compound  symmetry  case  measured  functional  remark  result
Be$_{5}$Te$_{3}$Se$_{2}$  I$\bar{4}$m2  vacant tellurium site, site 4f at 0 0.5 0.64  -  HSE  further charges may be stable  transition level above valence band (+2/+1) 1.23 eV; transition level below conduction band (+2/+1) 1.42 eV; transition level above valence band (+1/0) 1.32 eV; transition level below conduction band (+1/0) 1.34 eV; transition level above valence band (0/-2) 2.44 eV; transition level below conduction band (0/-2) 0.22 eV
Ca$_{4}$P$_{6}$O$_{19}$  P$\bar{1}$  dysprosium-for-calcium substitution, site 2i at 0.1 0.65 0.33, in the growth that favours it most  -  r2SCAN with HSE06 band edges  -  formation energy with Fermi level in mid gap 0.59 eV
GaS$_{2}$  P$\bar{1}$  -  -  r2SCAN+rVV10  -  lattice thermal conductivity in its best direction at 300 K by the Boltzmann equation in r2SCAN 11.43 W/(m K)
KBeAs  P$\bar{6}$m2  -  -  r2SCAN shifted to the HSE06 gap  -  refractive index at long wavelengths 2.48; electronic permittivity 6.14; refractive index at 589 nm 2.83; birefringence at long wavelengths 0.438; birefringence at 589 nm 0.742; onset of direct absorption at 1 per μm 2.60 eV
AgZn2GaO4  I-42m  -  -  r²SCAN  -  net moment 0.0 μB per atom
zinc-blende InSb  F-43m  -  highest zone-centre phonon 180 cm⁻¹ (zinc blende, Raman spectroscopy)  r2SCAN+rVV10  without LO-TO splitting  top optical phonon 177 cm⁻¹
Na$_{14}$Cd$_{2}$O$_{9}$  P$\bar{3}$  -  -  r²SCAN  -  field gradient Vzz (Cd) -1.01 ×10²¹ V/m²; field gradient's asymmetry (Cd) 0.00
Cu$_{2}$CdSiSe$_{2}$S$_{2}$  C2  Si 2p core-level photoemission, reference: silicon, in space group 227  -  r²SCAN  -  binding energy from the valence band top 100.96 eV; binding energy shift 2.17 eV; initial state part of the shift 1.97 eV; screening part of the shift 0.20 eV
HfZrO$_{4}$  Pc  lanthanum-for-hafnium substitution, an ordered alloy  -  PBE0  the host may rearrange around La_Hf(+1); the host may rearrange around La_Hf(+2)  transition level above valence band (+2/+1) 0.77 eV
Mn$_{7}$SiO$_{16}$  Cmmm  -  -  r2SCAN+U  -  net moment 0.1 μB per atom
V(100) (Im$\bar{3}$m)/MgO(100) (Fm$\bar{3}$m) contact  -  -  -  r2SCAN+rVV10 with HSE06 band edges  this method failed a lab check: a barrier's change between two metals on one substrate  electron barrier 1.64 eV; hole barrier 5.05 eV
CaSnB  P$\bar{6}$m2  -  -  r²SCAN  -  states at the Fermi level 0.31 per eV per atom